{"formula": "monoclinic HfO2", "sg": "P21/c", "case": "interstitial O", "xc": "HSE06", "metastable (0/1−) level relative to the valence band maximum [eV]": 2.88, "metastable (0/1−) level's depth below the conduction band minimum [eV]": 2.81, "metastable (1−/2−) level relative to the valence band maximum [eV]": 2.09, "metastable (1−/2−) level's depth below the conduction band minimum [eV]": 3.60}
{"formula": "CmAtO5", "sg": "C2/c, No. 15", "xc": "HSE06", "theoretical bandgap energy [eV]": 0.7}
{"formula": "α-manganese(II) telluride", "xc": "PBEsol+U", "remark": "without LO-TO splitting", "highest optical phonon frequency at Γ [cm^-1]": 191, "observed": "MnTe (F-43m): highest zone-centre phonon 190 cm⁻¹ (film, 17 K, Raman scattering)"}
{"formula": "Sc2OBr3", "sg": "C2/m, No. 12", "xc": "r2SCAN+rVV10 shifted to the HSE06 gap", "long-wavelength refractive index": 2.36, "electronic dielectric constant": 5.59, "RI at 589 nm": 2.39, "birefringence Δn at long wavelengths": 0.098, "birefringence at 589 nm": 2.012, "direct absorption onset at α = 1 μm⁻¹ [eV]": 1.32}
{"formula": "BaCo2F6 (barium cobalt fluoride)", "sg": "P-31m, No. 162", "case": "(11-20) surface plane, film 10.6 angstroms in thickness", "xc": "r2SCAN+rVV10", "maximum atom-resolved spin moment [Bohr magnetons]": 2.689}
{"formula": "ordered Zr0.5Ti0.5Mn2", "sg": "F-43m, No. 216", "xc": "PET-OMat-S (machine-learned potential)", "ΔEf [eV atom⁻¹]": -0.3}
{"formula": "PmAcS3 (promethium actinium sulfide)", "sg": "Pnma, No. 62", "xc": "r2SCAN+rVV10", "minimum Pm–S interatomic distance [angstrom]": 2.84, "minimum Ac–S interatomic distance [angstrom]": 2.96}
{"formula": "lithium vanadium oxyphosphate", "sg": "Pnma, No. 62", "xc": "r2SCAN+U and HSE06", "max. polar LO freq. [cm^-1]": 1213}
{"formula": "dehydroxylated pyrophyllite (Al2Si4O11)", "sg": "P-1", "xc": "r2SCAN+rVV10", "K/G": 1.50, "longitudinal wave speed cL [km s⁻¹]": 6.41, "S-wave velocity VS [km s⁻¹]": 3.81, "average sound speed v_avg [km s⁻¹]": 4.22, "Debye temperature θD [K]": 537, "κ_min [W/m·K]": 1.4}
{"formula": "K2NaInAs2 (potassium sodium indium arsenide)", "sg": "Ibam, No. 72", "case": "CB electrons", "xc": "r2SCAN with spin–orbit coupling", "S at carrier concentration 1e+18 cm⁻³ and T = 300 K [μV K⁻¹]": -259, "S at carrier concentration 1e+19 cm⁻³ and T = 300 K [μV K⁻¹]": -97, "S at carrier concentration 1e+20 cm⁻³ and T = 300 K [μV K⁻¹]": -40}
{"formula": "calcium metavanadate", "sg": "Pbcn, No. 60", "case": "(310) surface plane", "xc": "r²SCAN", "γ_surf [J/m²]": 0.6}
{"formula": "Ca3MgFe2O9 (calcium magnesium iron oxide)", "sg": "P-3m1, No. 164", "xc": "TASK", "net magnetic moment μ [μB/atom]": 0.0}
{"formula": "CsGdNb6Cl18", "sg": "R3", "xc": "r2SCAN+rVV10", "5p-projected electron count per Cs site in the occupied bands": 6.0, "DOS-weighted average of E − E_VBM over occupied Cs 5p states [eV]": -8.47, "5d-projected electron count per Gd site in the occupied bands": 1.6, "4f-projected electron count per Gd site in the occupied bands": 7.1, "DOS-weighted average of E − E_VBM over occupied Gd 4f states [eV]": -5.59, "4d-projected electron count per Nb site in the occupied bands": 3.8}
{"formula": "Cu9Fe9S16", "sg": "P-42m", "xc": "r²SCAN", "ΔEf [eV atom⁻¹]": -0.5}
{"formula": "Pb3Si2", "sg": "R-3m", "xc": "HSE06", "theoretical bandgap energy [eV]": 0.0}
{"formula": "Ti-V-Cr compound TiV6Cr2", "sg": "C2/m, No. 12", "xc": "r2SCAN with spin–orbit coupling", "magnetic anisotropy constant K [MJ/m³]": 0.022, "spin magnetisation [T]": 0.19}
{"formula": "Bi2GeO5", "sg": "Cmc2_1, No. 36", "xc": "r²SCAN", "remark": "signs depend on the cell's orientation", "ionic Pockels coefficient r23 [pm/V]": 8.30, "ionic Pockels coefficient r42 [pm/V]": 6.41, "ionic Pockels coefficient r33 [pm/V]": 4.57, "ionic Pockels coefficient r13 [pm/V]": 3.60, "ionic Pockels coefficient r51 [pm/V]": 1.88}
{"formula": "CuZn2(AsO4)2", "sg": "P-1", "xc": "r²SCAN", "shear modulus μ [GPa]": 39.4, "Young's modulus E [GPa]": 103, "Poisson ratio": 0.30, "density [g cm⁻³]": 5.03, "bulk modulus B [GPa]": 78.2, "AU": 1.1, "observed": "density 5.23 g/cm³ (stranskiite)"}
{"formula": "Mo3Ru", "sg": "P4/mmm", "case": "on the lattice of Ta3Ru", "xc": "HSE12s+SOC", "theoretical bandgap energy [eV]": 0.0, "observed": "unstrained Mo3Ru (A15, Pm-3n): band gap 0 eV (a metal, no gap)"}
{"formula": "Ta-Mn-Co-Al compound TaMnCoAl", "sg": "F-43m, No. 216", "case": "hole carriers", "xc": "r2SCAN with spin–orbit coupling", "remark": "The undoped crystal's own electrons and holes change the coefficient by 10 μV/K or more up to 10¹⁹ per cm³ at 600 K and up to 10²⁰ at 900 K, and the second set's often at heavier doping and lower temperature too. Those values hang on the gap, and on giving electrons and holes the same relaxation time. HSE06 gives these bands a gap of 1.33 eV", "S at carrier concentration 1e+18 cm⁻³ and T = 300 K [μV K⁻¹]": 563, "S at carrier concentration 1e+19 cm⁻³ and T = 300 K [μV K⁻¹]": 371, "S at carrier concentration 1e+20 cm⁻³ and T = 300 K [μV K⁻¹]": 204, "S at carrier concentration 1e+21 cm⁻³ and T = 300 K [μV K⁻¹]": 79}
{"formula": "Hf2SnV2Te10", "sg": "P-3m1", "xc": "PBEsol", "electronic density of states near the Fermi level (within about 0.4 eV) [states/eV per atom]": 0.566, "electron spin polarization in an energy window around EF [%]": 48.03, "maximum atom-resolved spin moment [Bohr magnetons]": 1.874}
{"formula": "Sc6Ni5Ru", "sg": "Cmmm", "xc": "r²SCAN", "Vzz(Ru) [×10²¹ V/m²]": -0.92, "ruthenium electric field gradient (EFG) asymmetry parameter": 0.07, "Ru quadrupolar coupling constant CQ (absolute value) [MHz]": 10.2, "Ru NQR frequency ν_NQR (highest line) [MHz]": 3.07}
{"formula": "Sc3SbO7", "sg": "C222_1, No. 20", "xc": "r²SCAN", "mh* along a [m_0]": 0.88, "hole effective mass along c [m_0]": 2.4, "hole effective mass along b [m_0]": 3.3}
{"formula": "V-W compound VW", "sg": "P4/nmm, No. 129", "xc": "r²SCAN", "3d-projected electron count per V site in the occupied bands": 3.9, "centroid of the occupied V 3d PDOS (EF = 0) [eV]": -1.38, "5d-projected electron count per W site in the occupied bands": 5.0, "centroid of the occupied W 5d PDOS (EF = 0) [eV]": -2.41}
{"formula": "SiNO glass (atomic ratio Si:N:O = 40:40:20)", "case": "Nb replacing Si (NbSi), arithmetic mean over sites", "xc": "HSE06", "remark": "this method missed its lab check in oxides; a learned potential made the glass", "ε_vert(+1→0) − E_VBM [eV]": 2.77, "vertical charge transition level below the CBM, charge +1 to 0 [eV]": 1.92, "ε_vert(0→+1) − E_VBM [eV]": 1.03, "vertical charge transition level below the CBM, charge 0 to +1 [eV]": 3.66, "ε_vert(0→-1) − E_VBM [eV]": 4.29, "vertical charge transition level below the CBM, charge 0 to -1 [eV]": 0.40}
{"formula": "post-perovskite MgGeO3", "sg": "Cmcm", "case": "(110) surface, 5.4 Å film", "xc": "LDA", "CBM depth below vacuum [eV]": 4.0}
{"formula": "MoRuB (molybdenum ruthenium boride)", "sg": "Pnma, No. 62", "xc": "r²SCAN", "elastic stiffness C11 [GPa]": 423, "elastic stiffness C12 [GPa]": 222, "elastic stiffness C13 [GPa]": 198, "elastic stiffness C22 [GPa]": 454, "elastic stiffness C23 [GPa]": 228, "elastic stiffness C33 [GPa]": 602}
{"formula": "NaMnF4", "sg": "P21/c", "case": "(010) surface, ending in F over F and NaMn, from the bulk band edges", "xc": "r2SCAN+U", "surface ionization energy [eV]": 7.7}
{"formula": "Hg3AsSe4Br", "sg": "P63mc", "xc": "r2SCAN and r2SCAN+rVV10", "electronic dielectric constant": 8.33, "vibrational part of the static dielectric constant": 8.63, "optical refractive index": 2.89, "refractive index anisotropy (Δn)": 0.589, "R (below Eg)": 0.236, "αel [Å³ per formula unit]": 41.8}
{"formula": "PbSe (110) [Fm-3m] on top of Gd2O3 (110) [Ia-3]", "xc": "r2SCAN+rVV10", "W_sep [J/m²]": 0.79, "shortest film–substrate distance [angstrom]": 2.25, "interface dipole (ID) [eV]": 1.20}
{"formula": "TiAu2", "sg": "I4/mmm", "xc": "LAK", "remark": "in its own antiferromagnetic order", "net magnetic moment μ [μB/atom]": 0.0}
{"formula": "Hg2Cd3S4Se", "sg": "R3m", "xc": "PET-OMat-S (machine-learned potential)", "volume per atom [A^3/atom]": 27}